According to HSE06, Cs4TiS4 (cesium titanium sulfide) (P4_2/nmc) has a theoretical smallest valence-to-conduction band separation at the same k-point of 3.71 eV and a theoretical band gap with SOC of 3.62 eV.
According to HSE06, CsBaRhH6 (cesium barium rhodium hydride) (F-43m) has a theoretical smallest valence-to-conduction band separation at the same k-point of 4.02 eV, a theoretical band gap with SOC of 3.99 eV and a theoretical spin-orbit-corrected direct band-gap energy of 3.99 eV.
At the HSE06 level, CsSn2Nb3O10 (Pmc21) shows a theoretical smallest valence-to-conduction band separation at the same k-point of 3.03 eV and a theoretical band gap with SOC of 2.16 eV.
According to G0W0 from r²SCAN, chalcopyrite cadmium germanium arsenide (on the r2SCAN+rVV10 structure) has a theoretical smallest valence-to-conduction band separation at the same k-point of 0.42 eV. In experiments on CdGeAs2 (I-42d), the band gap is 0.54 eV (298 K).
At the HSE06 level, Tl2ThTeO6 (Fm-3m) shows a theoretical smallest valence-to-conduction band separation at the same k-point of 3.39 eV, a theoretical band gap with SOC of 3.35 eV and a theoretical spin-orbit-corrected direct band-gap energy of 3.35 eV.
At the HSE06 level, PbBiAsF2 (R3m) shows a theoretical smallest valence-to-conduction band separation at the same k-point of 0.35 eV.
According to HSE06, SbPS4 (antimony thiophosphate) (C222_1) has a theoretical smallest valence-to-conduction band separation at the same k-point of 2.77 eV, a theoretical band gap with SOC of 2.52 eV and a theoretical spin-orbit-corrected direct band-gap energy of 2.66 eV.
At the HSE06 level, Li4BeF6 (Cc) shows a theoretical smallest valence-to-conduction band separation at the same k-point of 10.30 eV and a theoretical band gap with SOC of 10.29 eV.
At the r²SCAN level, Zn5TeSe4 (I-4m2) shows a theoretical smallest valence-to-conduction band separation at the same k-point of 1.58 eV and a theoretical band gap with SOC of 1.37 eV.
At the r²SCAN+rVV10 level, C32H30Cl2N6Pd (C2) shows a theoretical smallest valence-to-conduction band separation at the same k-point of 3.26 eV.
At the HSE06 level, Ba2La4Ti5O18 (R3m) shows a theoretical smallest valence-to-conduction band separation at the same k-point of 3.92 eV and a theoretical band gap with SOC of 3.91 eV.
According to HSE06, KLi2SnF8 (P-1) has a theoretical smallest valence-to-conduction band separation at the same k-point of 4.33 eV and a theoretical band gap with SOC of 4.30 eV.
At the HSE06 level, AgVO3 (silver metavanadate) (P2_1/m) shows a theoretical smallest valence-to-conduction band separation at the same k-point of 2.55 eV and a theoretical band gap with SOC of 2.53 eV.
According to r²SCAN+U, Mn3Cr2TiP6O24 (P1) has a theoretical smallest valence-to-conduction band separation at the same k-point of 0.17 eV.
According to HSE06, C6H8N6O4 (P-1) has a theoretical smallest valence-to-conduction band separation at the same k-point of 4.28 eV and a theoretical band gap with SOC of 4.24 eV.
According to r²SCAN+rVV10, CuAlBrCl3 (P1) has a theoretical smallest valence-to-conduction band separation at the same k-point of 3.16 eV. When CuAlBrCl3 (alloy, P-42c) is measured, the optical gap is 4.39 eV (diffuse reflectance onset).
According to HSE06, CaY2Te4 (C2/m) has a theoretical smallest valence-to-conduction band separation at the same k-point of 1.95 eV and a theoretical band gap with SOC of 1.33 eV.
According to HSE06, Ti3GeO8 (C2/m) has a theoretical smallest valence-to-conduction band separation at the same k-point of 4.39 eV, a theoretical band gap with SOC of 4.08 eV, a crystallographic density D_x of 4.30 g/cm³ and a decomposition energy ΔE_d (compound minus competing phases) of 21 meV atom⁻¹.
According to HSE06, Mg2VBr6 (P-31m) has a theoretical smallest valence-to-conduction band separation at the same k-point of 4.43 eV.
At the HSEsol level, half-Heusler CoHfSb shows a theoretical smallest valence-to-conduction band separation at the same k-point of 2.60 eV.
According to HSE06, CsNiF3 (Pm-3m) has a theoretical smallest valence-to-conduction band separation at the same k-point of 6.04 eV, a crystallographic density D_x of 5.56 g/cm³ and a decomposition energy ΔE_d (compound minus competing phases) of 73 meV atom⁻¹.
At the r²SCAN0 level, GeSiB2As4O13 (P1) shows a theoretical smallest valence-to-conduction band separation at the same k-point of 7.01 eV, a theoretical band gap with SOC of 6.87 eV, a crystallographic density D_x of 3.16 g/cm³ and a decomposition energy ΔE_d (compound minus competing phases) of 56 meV atom⁻¹.
At the HSE06 level, Mg3MoN4 (magnesium molybdenum nitride) (Pmn2_1) shows a theoretical smallest valence-to-conduction band separation at the same k-point of 4.33 eV and a theoretical band gap with SOC of 4.24 eV.
According to HSE06, K3AlS3 (potassium aluminum sulfide) (C2/m) has a theoretical smallest valence-to-conduction band separation at the same k-point of 4.13 eV and a theoretical band gap with SOC of 4.03 eV.